DFT results

Within r2SCAN meta-GGA, Cd3HgSeS3 [Ima2] is found to have a volume of 26.5 Å³ per atom.
Within r2SCAN meta-GGA, Zr3TaSi2 [Fmm2] is found to have a density of 7.70 g/cm³, an energy above competing phases of 44 meV/atom, a cohesive energy of 6.49 eV/atom and a states at Fermi level of 0.41 per eV per atom.
Within SCAN+rVV10, Mg2SbAsSe6 [R3] (remark: doubtful: it includes the strain energy of another functional's geometry) is found to have an energy of mixing from MgSbSe3 and MgAsSe3 in the R-3 structure of 3.351 meV/atom.
Within r2SCAN meta-GGA, NdPdAs [P6_3/mmc] is found to have a reflectance (450 nm) of 36 %, a reflectance (550 nm) of 48 %, a reflectance (633 nm) of 51 % and a reflectance (650 nm) of 50 %.
Within r2SCAN meta-GGA, SrPd6Ge4 [P-6m2] is found to have a reflectance (450 nm) of 50 %, a reflectance (550 nm) of 51 %, a reflectance (633 nm) of 48 % and a reflectance (650 nm) of 49 %.
SrZnSn [P6_3/mmc] was studied in r2SCAN, with independent particles, where its film's extinction coefficient k at 365 nm equals 2.53 and its film's refractive index n at 365 nm equals 2.47.
ScNbMnFe [F-43m] was studied in DFT (PBEsol), where its magnetic moment equals 0.11 μB per atom.
SrNi3Zn6 [R3m] was studied in r2SCAN meta-GGA, where its interband ε2 (0.5 eV) equals 108, its interband ε2 (0.75 eV) equals 65, its interband ε2 (1 eV) equals 43, its interband ε2 (1.25 eV) equals 33, its interband ε2 (1.5 eV) equals 30 and its interband ε2 (2 eV) equals 17.
RbK2InCl4 [P2/m] (+0.75% biaxial strain in the (001) plane) was studied in r2SCAN meta-GGA, where its longest distance from In to its first shell of neighbours equals 3.241 Å and its strain normal to the (001) plane equals -0.943 %.
non-crystalline Si0.85Mg0.15O1.37N0.32 was studied in r2SCAN meta-GGA (remark: a learned potential made the glass), where its formation energy equals -2.472 eV/atom.
Na2SrHf2N4 [R-3m] was studied in r2SCAN meta-GGA, where its volume equals 15.9 Å³ per atom.
Within r2SCAN meta-GGA, HfRhCu2 [I4/mmm] is found to have a nearest neighbours (Cu–Cu) of 2.63 Å and a nearest neighbours (Hf–Rh) of 2.63 Å.
the Fm-3m Al (111)/C2/m Ca3V2O8 (201) interface was studied in r2SCAN+rVV10 with HSE06 band edges (remark: this method failed a lab check: a barrier's change between two metals on one substrate), where its electron barrier equals 0.536 eV and its hole barrier equals 4.47 eV.
Within r2SCAN+U, BiCrTiO6 [P4_2nm] (absolute temperature 600 K) is found to have a median free path (heat carriers) of 25 nm, a median speed (heat carriers) of 3.2 km/s and a median lifetime (heat carriers) of 6.9 ps.
Within r2SCAN meta-GGA, filled skutterudite SrFe4Sb12(1 0 0) surface is found to have a surface energy of 0.69 J/m².
Within r2SCAN+rVV10, Y4SiSb2 [I-42d] is found to have a shear modulus of 38.9 GPa, a Young's modulus of 98.5 GPa, a Poisson ratio of 0.27, a density of 5.61 g/cm³, a hydrostatic bulk modulus of 70.4 GPa and a universal anisotropy index of 0.41.
KPuTiO6 [P-31c] was studied in r2SCAN meta-GGA, where its magnetic moment equals 0.00 μB per atom.
Mg3Cu2 [P-3m1] was studied in PET-MAD-S 1.6 (machine-learned potential) (remark: without LO-TO splitting), where its highest zone-center phonon equals 292 cm⁻¹.
Within SevenNet-0+D3(BJ) (machine-learned potential), CO2 [P42/mnm] (at 6 GPa) is found to have a volume of 10.5 Å³ per atom. In the lab, CO2 (Pa-3) at ambient pressure shows a volume of 14.82 Å³/atom (150 K, diffraction).
Within r2SCAN meta-GGA, SrPtCuIn5 [Imm2] is found to have a plasma frequency of 4.57 eV, a rms Fermi velocity of 8.00 ×10⁵ m/s, a resistivity times mean free path of 20.0 ×10⁻¹⁶ Ω m², a lowest plasma frequency of 4.31 eV, a highest plasma frequency of 5.06 eV and a resistivity times mean free path along best axis of 16.3 ×10⁻¹⁶ Ω m².
Within r2SCAN meta-GGA, Fe2Rh6Pt [C2/m] is found to have a states at the Fermi level of 0.93 per eV per atom.
TlAg2ICl2 [P2_1/m] was studied in r2SCAN+rVV10, where its band centre from the valence band top (filled shells, I 5p) equals -2.01 eV, its electrons per atom (filled shells, Cl 3p) equals 5.5 and its band centre from the valence band top (filled shells, Cl 3p) equals -2.13 eV.
Within r2SCAN + spin-orbit coupling, holes in LaCoAl4 [Pmma] (remark: The undoped crystal's own electrons and holes change the coefficient by 10 μV/K or more up to 10²⁰ per cm³ at 300 K, up to 10²¹ at 600 K and up to 10²¹ at 900 K, and the second set's often at heavier doping and lower temperature too. Those values, of which some even have their sign reversed, hang on the overlap, and on giving electrons and holes the same relaxation time. HSE06 gives these bands no gap) is found to have a highest power factor over relaxation time (300 K) of 1.5 ×10¹⁰ W/(m K² s), a highest power factor over relaxation time (600 K) of 3.1 ×10¹⁰ W/(m K² s) and a highest power factor over relaxation time (900 K) of 3.7 ×10¹⁰ W/(m K² s).
Sc2PtCu2 [I4/mmm] was studied in r2SCAN+rVV10, where its formation energy equals -0.68 eV per atom.